According to LAK, rutile-type palladium difluoride has a calculated band-gap energy of 0.00 eV. According to LDA, rock salt lanthanum monophosphide (Fm-3m) (at 2 GPa) has a mean atomic volume of 25.8 Å³/atom. Experiment gives LaP (Fm-3m) at ambient pressure a volume of 27.18 Å³/atom (diffraction). According to r²SCAN, YbAuTl (P-62m) has a net magnetization of 0.00 μB/atom. At the r²SCAN+rVV10 level, Li3TcO5 (C2/m) shows a density of 3.37 g cm⁻³, an E_hull (compound itself excluded from the hull) of 34 meV/atom and a cohesive energy per atom of 4.77 eV/atom. At the r²SCAN level, Ru2TaIn (Fm-3m) shows a density of 13.04 g cm⁻³, an E_hull (compound itself excluded from the hull) of -83 meV/atom and a cohesive energy per atom of 6.17 eV/atom. At the GLLB-SC level, K3AuO (Pm-3m) shows a conduction-band effective mass of 0.53 m₀. According to MACE-MPA-0 (machine-learned potential), TiVC2 (P4/mmm) (remark: without LO-TO splitting) has a highest-frequency Γ mode without LO–TO splitting of 607 1/cm. At the r²SCAN+U level, BeFe2O4 (beryllium ferrite) (Pnma) shows a largest site-resolved magnetic moment of 3.98 μB, a volume magnetization μ0M of 0.00 T and an energy change from FM to the most stable non-FM ordering of -139 meV per magnetic atom. At the HSE03 level, YScAl2N4 (P4mm) shows a calculated band-gap energy of 1.05 eV. According to GGA-PBEsol, PbTiS3 (P4mm) has an elastic stiffness c44 of 10.13 GPa, a Poisson's ratio (Hill) of 0.321, a vL (polycrystal) of 3.171 km s⁻¹, a shear sound speed (polycrystalline) of 1.630 km s⁻¹ and a Debye characteristic temperature from elastic data of 191.4 K. According to r²SCAN, RbAlSi2O6 (C2221) has an enthalpy of formation of -3.03 eV/atom. According to r²SCAN+rVV10, LiBe2F5 (Ccc2) has a calculated band-gap energy of 8.72 eV. At the PBE+D3(BJ) level, a free-standing 2D crystal of HfSnS2Se2 (P2/m) (4 layers) shows a cleaving energy of 0.38 J m-2. According to GGA-PBE, Zr2FeOs3 (P63/mmc) has a density of 13.72 g cm⁻³, an E_hull (compound itself excluded from the hull) of 10 meV/atom, a cohesive energy per atom of 7.46 eV/atom and a N(EF) of 1.01 per eV per atom. According to r²SCAN, MgHgSiTe4 (I-4) has a mean atomic volume of 33.0 Å³/atom. According to GGA-PBE, WNiSi (Cmcm) has a mean atomic volume of 12.4 Å³/atom. At the r²SCAN+rVV10 level, LiIn2SbSe2 (I-4m2) shows a density of 5.00 g cm⁻³, an E_hull (compound itself excluded from the hull) of 44 meV/atom and a cohesive energy per atom of 3.23 eV/atom. At the GGA-PBEsol level, tetragonal lanthanum carbide (+2% biaxial strain in the (001) plane) shows a density of states within about 0.2 eV of the Fermi energy of 0.345 states/eV per atom, an average band velocity magnitude at EF of 7.206 10⁵ m/s, a directionally averaged bare plasma frequency of 5.659 eV, an ωp (basal plane) of 5.144 eV, a c-axis Drude plasma frequency of 6.570 eV and a ρ0λ averaged over transport directions of 12.42 10⁻¹⁶ Ω m². According to HSE03, InB2N2P (P3m1) has a calculated band-gap energy of 1.05 eV. At the PBE+D3(BJ) level, a free-standing 2D crystal of BiSbS3 (P21/m) (3 layers) shows a cleaving energy of 0.33 J m-2. According to r²SCAN+rVV10, ReClF3 (P4/nmm) has a density of 5.46 g cm⁻³ and a cohesive energy per atom of 4.20 eV/atom. At the r²SCAN+rVV10 level, Nb3AsTeI5 (Pm) shows a net magnetization of 0.00 μB/atom. At the PBEsol, from the Fermi surface level, Ta4BC3 (Cmcm) shows an average Drude plasma frequency of 4.89 eV. At the r²SCAN+rVV10 level, BaHSI (R3m) shows a frequency of the lowest-lying optic mode at the zone centre of 66 1/cm, a maximum zone-center phonon frequency with LO-TO splitting of 2595 1/cm and a mean wavenumber of the polar vibrational modes of 85 1/cm. At the r²SCAN level, MoGeSi (P4/nmm) shows a net magnetization of 0.00 μB/atom. At the r²SCAN+rVV10 level, Cs3Au5Te4 (C2/m) shows a density of 7.01 g cm⁻³ and a cohesive energy per atom of 3.18 eV/atom. At the GGA-PBEsol level, Pb2Sn2SeTe3 (Pmmm) shows a calculated band-gap energy of 0.00 eV. According to r²SCAN, rock salt sodium bromide (Fm-3m) (-1.5% biaxial strain in the (110) plane) (remark: doubtful) has a strain along the (110) plane normal of 0.869 %. At the GFN1-xTB (tight binding) level, TaSi5C6 (Pm) shows a wavenumber of the lowest-lying optical phonon at the Brillouin zone centre (negative if imaginary) of 101.7 1/cm. At the r²SCAN level, NaTmF4 (P4/nbm) shows a density of 5.89 g cm⁻³. According to phonons alone in PBEsol, at 300 K, BaPd2Ge (P63/mmc) has an electron mean free path at room temperature of 5.6 nm. At the GGA-PBEsol level, PrAg4Zn (R3m) shows a density of 9.36 g cm⁻³ and a N(EF) of 0.40 per eV per atom.